Laboratory data

compound & method & conventional cell volume [Å³] \\
\hline
Ti2SC (211 MAX phase, P63/mmc, 8 atoms per cell) & experiment & 100 \\
Mn2AlB2 (orthorhombic Fe2AlB2-type MAB phase, Cmmm, Z = 2, ceramic, XRD Rietveld refinement) & experiment & 94 \\
CdI2 (P3m1, 21 atoms per cell, diffraction) & experiment & 745 \\
BaCoO2 (hexagonal, BaZnO2 type, P3121, 12 atoms per cell) & experiment & 200 \\
CuC6O2N4H5S (P21/c, 76 atoms per cell, 296 K, diffraction) & experiment & 883 \\
SrC2 (tetragonal, I4/mmm, Z = 2) & experiment & 113 \\
SmBr3 (Cmcm, Z = 4, powder X-ray diffraction) & experiment & 468 \\
La2Fe2S2O3 (I4/mmm, 18 atoms per cell, powder XRD) & experiment & 293 \\
RuO2 (P42/mnm, 6 atoms per cell, powder) & experiment & 63 \\
RbGa3Se2O6F6 (P63mc, 36 atoms per cell, 293 K, diffraction) & experiment & 522 \\
Co2NbGa (L2_1, Fm-3m, 16 atoms per cell) & experiment & 211 \\
SnRh2 (Pnma, Z = 4, diffraction) & experiment & 191 \\